* ScLiSe2 [P-3m1], fixed LiScS2 cell: HSE06 hybrid DFT computed direct band gap 2.632 eV
* 4H-Ge [P63/mmc]: BLYP (remark: without LO-TO splitting) highest optical phonon frequency at Γ 256 cm^-1; vs expt.: Ge (Fd-3m): highest zone-centre phonon = 301 cm⁻¹ (Raman spectroscopy)
* Mn2GaGe [I4mm]: r2SCAN meta-GGA imaginary part of the interband dielectric function at 3 eV 16, imaginary part of the interband dielectric function at 5 eV 11
* IrPtGa2 [P4/mmm]: r2SCAN meta-GGA ΔE_f -0.5 eV/atom
* Mg2SeS [R-3m], electron transport: r2SCAN+SOC thermoelectric power at room temperature and a carrier density of 1e+18 cm⁻³ -448 μV/K, thermoelectric power at room temperature and a carrier density of 1e+19 cm⁻³ -254 μV/K, thermoelectric power at room temperature and a carrier density of 1e+20 cm⁻³ -93 μV/K, thermoelectric power at room temperature and a carrier density of 1e+21 cm⁻³ -23 μV/K
* PuKRbF6 [P-31c]: r2SCAN meta-GGA ΔE to next VB (same spin) 0.00 eV, ΔE to VB top of opposite spin 2.77 eV
* CrSCl, two-dimensional crystal, double layer, interlayer rotation 180°, Cl–Cl eclipsed across the interface: LAK (remark: doubtful) E_vac − E_CBM 5.6 eV
* In2Sr3P4 [Pnnm]: HSE06+SOC σ/τ (undoped, 900 K) 0.0012 ×10¹⁸ per Ω m s
* C9H5O5Re [P-1]: r2SCAN+rVV10 hole mass 11° off the a-axis 17 m_0, hole effective mass at 6° from [01−1] 38 m_0, hole effective mass at 21° from [011] 46 m_0
* InSiTe3 [C2/m], Te vacancy, most favourable growth environment for this defect, position 4i, (x, y, z) = (0.25, 0, 0.26): r2SCAN+rVV10 with HSE06 band edges midgap formation energy 1.40 eV
* YBa2GeS5 [Cmc2_1], mobile holes (h⁺): r2SCAN+SOC (remark: The undoped crystal's own electrons and holes change the coefficient by 10 μV/K or more up to 10²¹ per cm³ at 300 K, up to 10²¹ at 600 K and up to 10²¹ at 900 K, and the second set's often at heavier doping and lower temperature too. Those values, of which some even have their sign reversed, hang on the overlap, and on giving electrons and holes the same relaxation time. r2SCAN can close a real gap. HSE06 gives these bands no gap) thermoelectric power at 600 K and a carrier density of 1e+18 cm⁻³ 0 μV/K, thermoelectric power at 600 K and a carrier density of 1e+19 cm⁻³ 0 μV/K, thermoelectric power at 600 K and a carrier density of 1e+20 cm⁻³ 0 μV/K, thermoelectric power at 600 K and a carrier density of 1e+21 cm⁻³ -4 μV/K
* NiAs-type MnSb [P6_3/mmc]: DFT (PBEsol) current-weighted average electron MFP ⟨ℓ⟩ at room temperature 7.4 nm, conductivity spin polarization (σ_maj − σ_min)/(σ_maj + σ_min) 53 %
* GaN, S dopant on a N site adjacent to a C dopant on a Ga site: HSE06 hybrid DFT (remark: the host may rearrange around C_Ga–S_N(0)) binding energy (positive means attraction) for E_F at the CBM 1.34 eV, binding energy (positive means attraction) for neutral pair from neutral constituents 1.34 eV
* PuY2Tl3Te6 [C2/m]: r2SCAN+rVV10 net magnetization 0.0 μB per atom
* Ba4O3 [P-43m], Sr substituting for Ba, 1 in 16: evGW0@r2SCAN computed maximum gap around the Fermi energy 0.743 eV, computed occupied-unoccupied gap 0.299 eV
* Ir3LuB2 [P6/mmm], electron transport: r2SCAN+SOC (remark: The undoped crystal's own electrons and holes change the coefficient by 10 μV/K or more up to 10²¹ per cm³ at 300 K, up to 10²¹ at 600 K and up to 10²¹ at 900 K, and the second set's often at heavier doping and lower temperature too. Those values hang on the overlap, and on giving electrons and holes the same relaxation time. r2SCAN can close a real gap) peak τ-scaled power factor σS²/τ at room temperature 4.7 ×10¹⁰ W/(m K² s), peak τ-scaled power factor σS²/τ at 600 K 17 ×10¹⁰ W/(m K² s), peak τ-scaled power factor σS²/τ at 900 K 30 ×10¹⁰ W/(m K² s)